With HSE06 hybrid DFT, we obtain for Na6Si3OS8 [P2_1/c, no. 14] an a of 6.842 angstrom, a b-axis length of 14.400 angstrom, a lattice parameter c of 17.592 angstrom and a β angle of 111.55 °.

Calculations on C18H10Cl2N2O4 [P2_1/c, no. 14] with r2SCAN+D3(BJ) yield an a of 12.05 angstrom, a lattice parameter c of 17.45 angstrom, a density of 1.798 g/cm³, a mean nearest-neighbour distance of 1.201 angstrom, an angle β between the conventional lattice vectors a and c of 114.1 ° and a shortest bond length from N to its first coordination sphere of 1.085 angstrom.

Calculations on zirconium dodecaboride (ZrB12) [Fm-3m, no. 225] with revPBE yield an a of 7.434 angstrom. When it is measured, a = 7.407 Å (cubic UB12 type, single crystal, X-ray diffraction).

Calculations on wadsleyite (Mg2SiO4) [Imma] (at 5 GPa) with r2SCAN meta-GGA yield an a of 5.649 angstrom, a b-axis length of 11.34 angstrom, a lattice parameter c of 8.141 angstrom, a density of 3.584 g/cm³, a mean nearest-neighbour distance of 1.769 angstrom and a shortest bond length from O to its first coordination sphere of 1.629 angstrom. Measurements on Mg2SiO4 (Imma) find a = 5.698, b = 11.438, c = 8.257 Å (diffraction, on the paper's own axes). Measurements on Mg2SiO4 (wadsleyite, Imma) at ambient pressure find a density of 3.47 g/cm³ (up to 3 wt% possible).

Calculations on Ag2LaMg [R-3m, no. 166] with r2SCAN meta-GGA yield an a of 4.842 angstrom, a lattice parameter c of 14.21 angstrom, a density of 6.541 g/cm³ and a mean nearest-neighbour distance of 2.939 angstrom.

With r2SCAN meta-GGA, we obtain for Nb substituting for Zr in ZrTiAu6 [C2/m] (1 in 4) an a of 8.649 angstrom, a b-axis length of 4.333 angstrom, a lattice parameter c of 8.652 angstrom, an average bond length at the dopant site (12 nearest neighbors) of 2.909 angstrom and a change in average atomic volume of -0.671 %.

Calculations on PbSi5 [Fmm2, no. 42] (2 GPa) with r2SCAN meta-GGA yield an a of 3.951 angstrom, a b-axis length of 9.523 angstrom, a lattice parameter c of 29.96 angstrom, a density of 4.097 g/cm³, a mean nearest-neighbour distance of 2.387 angstrom and a shortest bond length from Pb to its first coordination sphere of 2.583 angstrom.

With r2SCAN+rVV10, we obtain for SnO [Pca21] (+1.5% uniaxial strain along [100]) an a of 5.419 angstrom, a b-axis length of 5.597 angstrom, a lattice parameter c of 5.065 angstrom, a density of 5.824 g/cm³, a mean nearest-neighbour distance of 2.107 angstrom and a shortest bond length from O to its first coordination sphere of 2.107 angstrom. When unstrained SnO (P4/nmm) is measured, the density is 6.3 g/cm³.

Calculations on Sc3Y3C2 [C2, no. 5] with r2SCAN meta-GGA yield an a of 6.060 angstrom, a b-axis length of 10.57 angstrom, a lattice parameter c of 6.057 angstrom, a density of 3.916 g/cm³, a mean nearest-neighbour distance of 2.354 angstrom and an angle β between the conventional lattice vectors a and c of 111.5 °.

Calculations on Cu4AuEr [F-43m, no. 216] with DFT (PBEsol) yield an a of 7.004 angstrom, a density of 11.95 g/cm³, a mean nearest-neighbour distance of 2.609 angstrom, a shortest bond length from Cu to its first coordination sphere of 2.462 angstrom and a maximum first-shell bond length around copper of 2.490 angstrom. Experimentally, it has a = 7.079 Å (AuBe5 type, 298 K, annealed at 500 C, value read from a graph, X-ray powder diffraction).

With r2SCAN+D4, we obtain for trigonal selenium [P3_221, no. 154] an a of 4.360 angstrom and a lattice parameter c of 5.015 angstrom. Experimentally, it has a = 4.364, c = 4.959 Å (trigonal A8, 298 K).

With r2SCAN+rVV10, we obtain for Pd2CrO6 [C2/m, no. 12] (ferromagnetic configuration) an a of 12.23 angstrom, a b-axis length of 2.988 angstrom, a lattice parameter c of 5.509 angstrom, a density of 5.979 g/cm³, a mean nearest-neighbour distance of 1.965 angstrom and an angle β between the conventional lattice vectors a and c of 95.44 °.